Computed values

According to PET-MAD-S 1.6 (machine-learned potential), yttrium zirconate in C2/m, monoclinic has a V/N of 16.3 Å^3/atom.
According to DFT-r2SCAN, ordered Mg<sub>0.5</sub>Zn<sub>0.5</sub>O in R-3m, rhombohedral (uniaxial strain ∥ [0001]: +1.6%) has a V/N of 9.6 Å^3/atom.
At the r²SCAN+rVV10 level, CdGa<sub>2</sub>SiP<sub>4</sub> in Pmn2<sub>1</sub>, orthorhombic shows a V/N of 20.6 Å^3/atom.
At the SevenNet-l3i5 (machine-learned potential) level, Pb2SnHg2Se5 in R3m shows a V/N of 27.3 Å^3/atom.
According to DFT (LDA), SnBi<sub>4</sub>Se<sub>7</sub> in P-3m1, trigonal has a V/N of 27.0 Å^3/atom.
Experiment gives CaCd2Sb2 (P-3m1) a volume of 28.44 Å³/atom (diffraction). According to DFT (LDA), CaCd<sub>2</sub>Sb<sub>2</sub> in C2/m, monoclinic has a V/N of 26.6 Å^3/atom.
At the r²SCAN+rVV10 level, Tl<sub>3</sub>NdPm<sub>2</sub>S<sub>6</sub> in C2/m, monoclinic shows a V/N of 27.4 Å^3/atom.
At the r²SCAN+U+rVV10 level, MgV<sub>6</sub>O<sub>5</sub>F<sub>19</sub> in P1, triclinic shows a V/N of 12.0 Å^3/atom.
According to DFT-r2SCAN, Hf4Si5Se in Cmcm has a V/N of 17.1 Å^3/atom.
According to PET-OMAD-S (machine-learned potential), Hg<sub>3</sub>SbI<sub>3</sub> in Pm, monoclinic has a V/N of 39.7 Å^3/atom.
At the optB88-vdW level, MgPt<sub>2</sub>Sn in I4/mmm, tetragonal shows a V/N of 17.3 Å^3/atom.
At the r²SCAN+rVV10 level, C<sub>28</sub>H<sub>30</sub>N<sub>4</sub>O<sub>14</sub>S<sub>2</sub> in P-1, triclinic shows a V/N of 9.3 Å^3/atom.
Experiment gives C22H24S2 (P-1) at ambient pressure a volume of 9.79 Å³/atom (300 K, diffraction). According to PET-OMat-S+D3(BJ) (machine-learned potential), C<sub>22</sub>H<sub>24</sub>S<sub>2</sub> in P-1, triclinic (at 1.5 GPa) has a V/N of 8.2 Å^3/atom.
According to r²SCAN+U, Rb<sub>2</sub>VO<sub>3</sub> in Cmcm, orthorhombic has a V/N of 17.0 Å^3/atom.
In experiments on TiO2 (P42/mnm), the volume is 10.40 Å³/atom (diffraction). At the GFN1-xTB (tight binding) level, bronze-phase titanium dioxide shows a V/N of 10.6 Å^3/atom.
Measurements on C14H14B2N2O12Pt (P-1) find a volume of 9.90 Å³/atom (173 K, diffraction). At the r²SCAN+rVV10 level, C14H14B2N2O12Pt in P-1 shows a V/N of 9.5 Å^3/atom.
According to DFT-PBEsol, Rb<sub>2</sub>LiAlH<sub>6</sub> in Fm-3m, cubic has a V/N of 12.7 Å^3/atom.
According to DFT (LDA), Mn2GeBr6 in P-31m has a V/N of 25.5 Å^3/atom.
At the DFT-r2SCAN level, ScTi3 in Cmcm shows a V/N of 18.8 Å^3/atom.
At the r²SCAN+D3(BJ)-ATM level, Y<sub>5</sub>P in R-3m, rhombohedral shows a V/N of 30.7 Å^3/atom.
According to DFT-r2SCAN, Mn<sub>4</sub>SnC<sub>2</sub>As in P-6m2, hexagonal (remark: not the ground state; doubtful) has a V/N of 12.6 Å^3/atom.
According to DFT-HSE06, Nb<sub>3</sub>W<sub>2</sub> in C2/m, monoclinic has a V/N of 16.9 Å^3/atom.
At the r²SCAN+rVV10 level, FeRhSb<sub>6</sub> in C2/m, monoclinic shows a V/N of 24.4 Å^3/atom.
When unstrained MoB (I41/amd) is measured, the volume is 10.23 Å³/atom (diffraction). According to DFT-r2SCAN, beta-MoB in Cmcm (+2.4% biaxial strain in the (100) plane) has a V/N of 10.6 Å^3/atom.